First-principles data

When Ba$_2$Cu(BO$_3$)$_2$ (#12) is calculated with r²SCAN, the 50 K vibrational entropy is 23 J/(mol K), the 100 K vibrational entropy is 73 J/(mol K), the 200 K vibrational entropy is 162 J/(mol K), the 298 K vibrational entropy is 231 J/(mol K), the 600 K vibrational entropy is 383 J/(mol K) and the 1000 K vibrational entropy is 510 J/(mol K).
We ran r²SCAN on AgCuGeSe$_3$ (#9) and found that its 50 K vibrational entropy is 43.8 J/(mol K), its 100 K vibrational entropy is 102.6 J/(mol K), its 200 K vibrational entropy is 187.8 J/(mol K), its 298 K vibrational entropy is 243.6 J/(mol K), its 600 K vibrational entropy is 345.6 J/(mol K) and its 1000 K vibrational entropy is 421.8 J/(mol K).
When NbO2 (I41/a) is measured, the standard entropy is 54.51 J/(mol K) (298.15 K, evaluated compilation). We ran r²SCAN on NbO$_2$ (#14) and found that its 50 K vibrational entropy is 2.1 J/(mol K), its 100 K vibrational entropy is 10.5 J/(mol K), its 200 K vibrational entropy is 33.3 J/(mol K), its 298 K vibrational entropy is 53.4 J/(mol K), its 600 K vibrational entropy is 98.4 J/(mol K) and its 1000 K vibrational entropy is 134.7 J/(mol K).
When Ca$_3$AlP$_3$ (#62) is calculated with r²SCAN, the 50 K vibrational entropy is 10.5 J/(mol K), the 100 K vibrational entropy is 48.3 J/(mol K), the 200 K vibrational entropy is 128.1 J/(mol K), the 298 K vibrational entropy is 188.3 J/(mol K), the 600 K vibrational entropy is 303.8 J/(mol K) and the 1000 K vibrational entropy is 391.3 J/(mol K).
When Ca$_5$Sn$_2$P$_6$ (#55) is calculated with r²SCAN, the 50 K vibrational entropy is 32 J/(mol K), the 100 K vibrational entropy is 121 J/(mol K), the 200 K vibrational entropy is 282 J/(mol K), the 298 K vibrational entropy is 398 J/(mol K), the 600 K vibrational entropy is 615 J/(mol K) and the 1000 K vibrational entropy is 779 J/(mol K).
When Mn$_3$Ge (#59) is calculated with r²SCAN, the 50 K vibrational entropy is 8.0 J/(mol K), the 100 K vibrational entropy is 36.4 J/(mol K), the 200 K vibrational entropy is 88.4 J/(mol K), the 298 K vibrational entropy is 124.8 J/(mol K), the 600 K vibrational entropy is 192.0 J/(mol K) and the 1000 K vibrational entropy is 242.8 J/(mol K).
When NaY3SiS7 (P63) is calculated with r²SCAN, the 50 K vibrational entropy is 23 J/(mol K), the 100 K vibrational entropy is 91 J/(mol K), the 200 K vibrational entropy is 226 J/(mol K), the 298 K vibrational entropy is 326 J/(mol K), the 600 K vibrational entropy is 522 J/(mol K) and the 1000 K vibrational entropy is 672 J/(mol K).
When BaY$_3$(BO$_3$)$_4$ (#155) is calculated with r²SCAN, the 50 K vibrational entropy is 36 J/(mol K), the 100 K vibrational entropy is 118 J/(mol K), the 200 K vibrational entropy is 270 J/(mol K), the 298 K vibrational entropy is 394 J/(mol K), the 600 K vibrational entropy is 666 J/(mol K) and the 1000 K vibrational entropy is 898 J/(mol K).
When CdV$_2$O$_6$ (#12) is calculated with r²SCAN, the 50 K vibrational entropy is 16.2 J/(mol K), the 100 K vibrational entropy is 52.2 J/(mol K), the 200 K vibrational entropy is 124.2 J/(mol K), the 298 K vibrational entropy is 183.6 J/(mol K), the 600 K vibrational entropy is 314.1 J/(mol K) and the 1000 K vibrational entropy is 421.2 J/(mol K).
Experiment gives Na4Al3Si3O12Cl (P-43n) a standard entropy of 848.07 J/(mol K) for Na8Al6Si6O24Cl2 (sodalite, 298.15 K). When sodalite (Na$_4$Al$_3$Si$_3$O$_{12}$Cl) is calculated with r²SCAN, the 50 K vibrational entropy is 28 J/(mol K), the 100 K vibrational entropy is 110 J/(mol K), the 200 K vibrational entropy is 276 J/(mol K), the 298 K vibrational entropy is 416 J/(mol K), the 600 K vibrational entropy is 736 J/(mol K) and the 1000 K vibrational entropy is 1005 J/(mol K).
We ran r²SCAN on Zr$_2$Fe$_3$Ge (#194) and found that its 50 K vibrational entropy is 9.0 J/(mol K), its 100 K vibrational entropy is 45.6 J/(mol K), its 200 K vibrational entropy is 120.6 J/(mol K), its 298 K vibrational entropy is 174.0 J/(mol K), its 600 K vibrational entropy is 274.2 J/(mol K) and its 1000 K vibrational entropy is 349.8 J/(mol K).
We ran r²SCAN on LaY3S6 (P21/m) and found that its 50 K vibrational entropy is 26 J/(mol K), its 100 K vibrational entropy is 93 J/(mol K), its 200 K vibrational entropy is 217 J/(mol K), its 298 K vibrational entropy is 305 J/(mol K), its 600 K vibrational entropy is 472 J/(mol K) and its 1000 K vibrational entropy is 598 J/(mol K).
We ran r²SCAN on CaMg$_2$ZnF$_8$ (#65) and found that its 50 K vibrational entropy is 16 J/(mol K), its 100 K vibrational entropy is 65 J/(mol K), its 200 K vibrational entropy is 178 J/(mol K), its 298 K vibrational entropy is 270 J/(mol K), its 600 K vibrational entropy is 461 J/(mol K) and its 1000 K vibrational entropy is 608 J/(mol K).
When CoSiF6 (R-3) is calculated with r²SCAN+U, the 50 K vibrational entropy is 8.8 J/(mol K), the 100 K vibrational entropy is 36.0 J/(mol K), the 200 K vibrational entropy is 96.8 J/(mol K), the 298 K vibrational entropy is 150.4 J/(mol K), the 600 K vibrational entropy is 268.8 J/(mol K) and the 1000 K vibrational entropy is 365.6 J/(mol K).
When Li$_2$BaSiSe$_4$ (#121) is calculated with r²SCAN+rVV10, the 50 K vibrational entropy is 35.2 J/(mol K), the 100 K vibrational entropy is 97.6 J/(mol K), the 200 K vibrational entropy is 196.8 J/(mol K), the 298 K vibrational entropy is 266.4 J/(mol K), the 600 K vibrational entropy is 398.4 J/(mol K) and the 1000 K vibrational entropy is 499.2 J/(mol K).
In the lab, VB2 (P6/mmm) shows a standard entropy of 30.12 J/(mol K) (298.15 K). When AlB2-type VB2 (P6/mmm) is calculated with r²SCAN, the 50 K vibrational entropy is 0.3 J/(mol K), the 100 K vibrational entropy is 3.0 J/(mol K), the 200 K vibrational entropy is 15.9 J/(mol K), the 298 K vibrational entropy is 30.6 J/(mol K), the 600 K vibrational entropy is 69.3 J/(mol K) and the 1000 K vibrational entropy is 103.8 J/(mol K).